Computed values

At the DFT-HSE06 level, interstitial O next to interstitial O in α-Al2O3 (space group R-3c) (remark: O_i–O_i(-4) may not be converged) shows an E_b for E_F at the CBM (energy cost of separating the pair) of 0.08 eV.
At the DFT-r2SCAN level, ZrAu6In (space group Pmm2, no. 25) shows a Zr-4d N(E_F) per eV per Zr atom of 1.14, an Au-5d N(E_F) per eV per Au atom of 0.091, an In-5s N(E_F) per eV per In atom of 0.13 and an In-5p N(E_F) per eV per In atom of 0.20.
According to DFT-r2SCAN, Ta2Nb4As3Bi3 (space group Cm, no. 8) has an avg. NN distance at the Bi site (6 neighbors) of 2.857 Å.
At the r²SCAN+rVV10 with HSE06 band edges level, a K-for-Ba substitution in BaLaAuTeSe2 (space group Cmcm, no. 63) (Δμ at the growth limit of lowest defect ΔH_f) shows a formation energy with the Fermi level at midgap of -0.18 eV.
At the OFR2 level, Pb2AlTaO6 (space group Fm-3m, no. 225) (-2% (001) biaxial strain) shows an atomic volume of 11.8 Å³/atom.
At the DFT-r2SCAN level, SrBiF5 (space group Pbcm, no. 57) shows a formation energy of -3.29 eV atom⁻¹.
At the DFT-r2SCAN level, Mg4Bi2N (space group I4/mmm) shows a formation energy of -0.48 eV atom⁻¹.
According to DFT-r2SCAN, YMnCo2B2 (space group P6/mmm, no. 191) (remark: the magnetic order is undecided) has a highest magnetic moment on any atom of 2.29 μ_B, a magnetization of 0.17 T, a magnitude of the spin polarisation of the Fermi-level density of states of 6 % and a ferromagnetic stabilization energy relative to the lowest competing magnetic order of -6 meV per magnetic atom.
According to DFT-r2SCAN, tetragonal sodium tetrathiophosphate has an atomic volume of 21.3 Å³/atom. Experiment gives Na3PS4 (P-421c) a volume of 21.44 Å³/atom (300 K, diffraction).
At the DFT-r2SCAN level, W7Co6 (space group R-3m) shows a tungsten 5d occupation number per atom of 5.0, a centroid of the occupied W 5d PDOS (E_F = 0) of -3.17 eV, a cobalt 3d occupation number per atom of 7.8 and a centroid of the occupied Co 3d PDOS (E_F = 0) of -2.33 eV.
At the DFT-r2SCAN level, MnFeAl2 (space group Cmmm, no. 65) (remark: metallic, and in good metals electrons carry most of the heat) shows a Pugh's ductility index (B/G) of 1.49, a longitudinal wave velocity of 6.65 km s⁻¹, a shear wave velocity of 3.96 km s⁻¹, a Debye velocity of 4.39 km s⁻¹, a T_D of 550 K and a minimum lattice thermal conductivity of 1.4 W m-1 K-1.
According to DFT-PBEsol, lanthanum titanium trioxide (LaTiO3) (space group Imma, no. 74) has an atomic volume of 12.0 Å³/atom. Measurements on LaTiO3 (Pm-3m) find a volume of 12.05 Å³/atom (diffraction).
According to r²SCAN with HSE06 band edges, a Ti-for-Ta substitution in Bi3TaO7 (space group P-1, no. 2) (Wyckoff 1a (0, 0, 0), at the chemical potential limit that most favors the defect) has a formation energy with the Fermi level at midgap of -0.06 eV.
According to r²SCAN with HSE06 band edges, Sb on Ge's site in Ag2BeGeSe4 (space group I-4) (in the growth that favours it most) has a formation energy at the VBM for charge state +1 of 0.07 eV, a formation energy at the VBM for charge state 0 of 1.00 eV and a formation energy at the VBM for charge state -1 of 2.26 eV.
At the B3LYP level, hexagonal lithium iodate shows a formation energy of -0.91 eV atom⁻¹. Experiment gives LiIO3 (P63) a formation enthalpy of -120.31 kcal/mol (298 K).
According to r²SCAN + SOC, vanadium(V) fluoride (VF5) (space group P2_1, no. 4) has a valence-band spin-splitting energy of 1 meV and a conduction-band spin splitting of 0.00 meV.
At the r²SCAN+rVV10 level, amorphous Si–Te (13 at.% Si and 87 at.% Te) (remark: a learned potential made the glass) shows a density of 5.252 g cm⁻³, a Young's modulus of elasticity of 19.210 GPa, a mean coordination of 2.397, an avg. bond length of 2.711 Å and an energy of formation of 0.083 eV atom⁻¹.
According to DFT-r2SCAN, Cu2VO3(PO4) (space group Cm, no. 8) has a conduction-band effective mass at 21° from [101] of 3.1 m₀, a conduction-band effective mass at 4° from [10−1] of 24 m₀ and an electron m* (∥ b) of 28 m₀.
At the r²SCAN+rVV10 level, SrMgSnCl6 (space group P4_2nm, no. 102) shows a Mg–Cl nearest-neighbor distance of 2.51 Å, a Sn–Cl nearest-neighbor distance of 2.82 Å and a Sr–Cl nearest-neighbor distance of 2.85 Å.
At the DFT-r2SCAN level, Np(PO4)F (space group P2_1/c, no. 14) shows a vibrational contribution to the free energy at 50 K of 79 meV/atom, a vibrational contribution to the free energy at 100 K of 77 meV/atom, a vibrational contribution to the free energy at 200 K of 67 meV/atom, a vibrational contribution to the free energy at 298 K of 50 meV/atom, a vibrational contribution to the free energy at 600 K of -37 meV/atom and a vibrational contribution to the free energy at 1000 K of -204 meV/atom.
At the r²SCAN + SOC level, electrons in Rb2H7P3O9 (space group P-1) shows a thermoelectric power (TEP) at 600 K with doping of 1e+18 per cubic centimetre of -670 μV/K, a thermoelectric power (TEP) at 600 K with doping of 1e+19 per cubic centimetre of -472 μV/K, a thermoelectric power (TEP) at 600 K with doping of 1e+20 per cubic centimetre of -275 μV/K and a thermoelectric power (TEP) at 600 K with doping of 1e+21 per cubic centimetre of -82 μV/K.
At the AMSET without the carriers' screening of phonons (r²SCAN's bands fitted to HSE06's, with spin-orbit coupling) level, Hf4Zr6Co9AuSn2Bi8 (space group P-4, no. 81) (temperature: 900, bands: hse06, carriers: electrons, doping: 19) shows an n-type Seebeck coefficient S (10¹⁹ cm⁻³, 900 K, AMSET) of -561 μV/K, an AMSET power factor at 900 K and optimal electron doping of 39.0 μW/(cm K²), a peak n-type thermoelectric power factor S²σ at 900 K along the most favorable axis, from AMSET of 66.2 μW/(cm K²), an AMSET n-type PF_best/PF_worst at 900 K and the optimal doping for the best axis of 2.6 and a maximum figure of merit zT under electron doping at 900 K using an assumed lattice thermal conductivity of 1.55.
According to DFT-r2SCAN, Ir2PtZn8 (space group Cmmm, no. 65) has a mean Bader basin volume V_Bader of Ir of 20.2 Å³, a mean Bader basin volume V_Bader of Pt of 21.6 Å³ and a mean Bader basin volume V_Bader of Zn of 12.7 Å³.
At the DFT-r2SCAN level, the 237Np Mössbauer effect in SrNpZrO6 (space group P-31c, no. 163) shows an isomer shift at Np nuclei (NpAl2 standard) of -60 mm/s.
At the DFT-r2SCAN level, YAlC (space group Cmcm, no. 63) shows a plasma energy ħω_p along a of 2.4 eV, a Drude plasma frequency along b of 2.5 eV and an ω_p (E ∥ c) of 3.4 eV.
At the DFT-HSE06 level, Cs2Li2HfS4 (space group C222, no. 21) shows a calculated direct gap E_g,dir of 4.478 eV and a harmonic mean of the directional hole effective masses of 1.321 m₀.
According to r²SCAN+rVV10, Tl2H2Se (space group C2/m, no. 12) has a formation energy relative to the convex hull of 65 meV/atom, a cohesive energy (E_coh) of 2.61 eV atom⁻¹, a density of 5.75 g cm⁻³ and a formation energy with SOC of -0.151 eV atom⁻¹.
At the DFT-r2SCAN level, La5AuSn3 (space group P6_3/mcm, no. 193) shows a plasma frequency ω_p of 1.90 eV, a root mean square (RMS) electron velocity on the Fermi surface of 2.69 ×10⁵ m/s, a product of electrical resistivity ρ and carrier mean free path λ of 39.4 ×10⁻¹⁶ Ω m², a minimum unscreened plasma frequency of 1.36 eV, a maximum plasma frequency of 2.67 eV and a ρλ along the most favorable axis of 20.2 ×10⁻¹⁶ Ω m².
According to DFT-PBEsol, HgZn2Te3 (space group P3m1, no. 156) has a harmonic mean of the directional hole effective masses of 0.085 m₀, a shear modulus (VRH average) of 19.74 GPa, an aggregate Young's modulus Y (VRH) of 52.01 GPa, an elastic stiffness constant C11 of 76.42 GPa and an elastic stiffness constant C12 of 32.89 GPa.
According to DFT-r2SCAN, Pd2CuSn (space group Pmma, no. 51) has a tin 5p occupation number per atom of 2.7 and a centroid of the occupied Sn 5p PDOS (E_F = 0) of -4.40 eV.
At the DFT-r2SCAN level, ScTiB4 (space group Immm) shows an absorption cross section per particle volume (C_abs/V) for a small sphere immersed in water, 400 to 700 nm of 14 μm²/μm³ and an absorption cross section per particle volume (C_abs/V) for a small sphere immersed in water, 700 to 1350 nm of 8.7 μm²/μm³.
At the DFT-r2SCAN level, RaZrO3 (space group Pm-3m) shows an atomic volume of 15.3 Å³/atom.